First-principles data

## magnesium pyrovanadate in C2/m, #12
the RPA on the volume (on r2SCAN's orbitals) results
volume by the RPA: 12.13 Å³ per atom
measured: Mg2V2O7 (P-1): volume = 12.13 Å³/atom (diffraction)

## Al2MgSiN4 in Pc, #7
the RPA on the volume (on r2SCAN's orbitals) results
volume by the RPA: 10.61 Å³ per atom